{"compound": "SiS2", "space_group": "P21/c", "method": "HSE", "calculated Eg^dir [eV]": 4.28}
{"compound": "vacancy-ordered double perovskite Cs2SnBr6", "space_group": "Fm-3m", "system": "on the r2SCAN+rVV10 structure", "method": "G0W0 from PBE", "calculated Eg^dir [eV]": 3.31}
{"compound": "C12H4B2Br2Cl4", "space_group": "C2/c", "method": "HSE", "calculated Eg^dir [eV]": 2.69, "calculated SOC-corrected band gap [eV]": 2.69}
{"compound": "perovskite RbMnF3", "space_group": "Pm-3m", "method": "PBE0", "calculated Eg^dir [eV]": 6.32}
{"compound": "Ba5SrLa2Fe4O15", "space_group": "Cc", "method": "HSE", "calculated Eg^dir [eV]": 3.96}
{"compound": "CsCl-type NH4F", "method": "r2SCAN+rVV10", "calculated Eg^dir [eV]": 7.45}
{"compound": "IrSi3P3", "space_group": "P21", "lab value": "IrSi3P3 (Cm): smallest direct gap = 1.8 eV (powder, diffuse reflectance)", "method": "r²SCAN", "calculated Eg^dir [eV]": 1.85, "calculated SOC-corrected band gap [eV]": 1.60}
{"compound": "CeOAt", "space_group": "P4/nmm", "method": "HSE", "calculated Eg^dir [eV]": 3.58}
{"compound": "BeSiN2", "space_group": "P212121", "lab value": "BeSiN2 (wurtzite, P63mc): density = 3.24 g/cm³ (X-ray density)", "method": "HSE", "calculated Eg^dir [eV]": 7.21, "ρ_calc [g cm⁻³]": 3.14, "ΔE vs. competing phases [meV atom⁻¹]": 39}
{"compound": "BaCuSF", "space_group": "P4/nmm", "lab value": "band gap = 3.2 eV (P4/nmm, 298 K, bulk, undoped)", "method": "HSEsol", "calculated Eg^dir [eV]": 2.68}
{"compound": "silver rhodium fluoride (AgRh2F12)", "space_group": "P-1", "method": "HSE", "calculated Eg^dir [eV]": 1.71}
{"compound": "barium yttrium chromium fluoride (Ba2YCr2F11)", "space_group": "P32", "method": "HSE", "calculated Eg^dir [eV]": 4.27}